{"compound": "YSc0.25In0.75O3/LaAl0.25Sc0.75O3 (substrate: SrTiO3(001))", "method": "a dielectric-dependent hybrid+SOC", "remark": "this method failed a lab check: barrier for electrons", "CBO (second layer − the first layer) [eV]": 0.696}
{"compound": "Cu6Sn5", "space_group": "C2/c", "method": "DFT (PBEsol)", "cell volume per atom [A^3/atom]": 17.4, "expt.": "volume 17.78 Å³/atom (diffraction)"}
{"compound": "Cr3B4", "space_group": "Immm", "method": "hybrid DFT (HSE06)", "ΔHf [eV atom⁻¹]": -0.21, "expt.": "formation enthalpy -281.2 kJ/mol (orthorhombic, 298 K)"}
{"compound": "GdCu2In", "space_group": "Fm-3m", "method": "LDA+U", "wavenumber of the lowest-lying optical phonon at the Brillouin zone centre (negative if imaginary) [1/cm]": 109.3}
{"compound": "CoAsTe", "space_group": "Pbca", "method": "hybrid DFT (HSE06)", "calculated Eg^dir [eV]": 0.67, "calculated fundamental gap including spin–orbit effects [eV]": 0.62, "calculated SOC-corrected minimum direct gap [eV]": 0.70}
{"compound": "CaPd2Si", "space_group": "Pnma", "method": "DFT (r2SCAN)", "CIELAB lightness L*": 77, "CIE a*": -5, "yellowness (b*)": 5, "metric chroma C*ab": 7}
{"compound": "Ni3Sn2", "space_group": "R-3m", "system": "(10-11) surface, 8.8 Å film", "method": "hybrid DFT (HSE06)", "work function Φ [eV]": 4.41}
{"compound": "MoPt2", "space_group": "Immm", "method": "DFT (r2SCAN)", "cell volume per atom [A^3/atom]": 15.1, "expt.": "volume 15.06 Å³/atom (diffraction)"}
{"compound": "a-SiO2/largely crystalline HfO2 stack with a dipole layer of 75% Nb/25% Dy oxide", "method": "r2SCAN with HSE06's opening", "remark": "a learned potential made the glass; 4f levels left out", "calculated VBM-to-CBM gap of the slab [eV]": 4.228}
{"compound": "K3SbO4(0 2 1) surface", "space_group": "P2/c", "method": "DFT (r2SCAN)", "surface energy [J/m^2]": 0.41}
{"compound": "Sr3As2P", "space_group": "P-62m", "method": "DFT (r2SCAN)", "direction-averaged hole mass mh (harmonic mean) [m₀]": 0.595, "highest Γ-point phonon frequency of the simulation cell [1/cm]": 400.4}
{"compound": "HfNi6Si4", "space_group": "P-6m2", "method": "DFT (r2SCAN)", "σ_abs/V for a small spherical nanoparticle in water at λ = 400–700 nm [μm²/μm³]": 14, "σ_abs/V for a small spherical nanoparticle in water at λ = 700–1350 nm [μm²/μm³]": 5.7}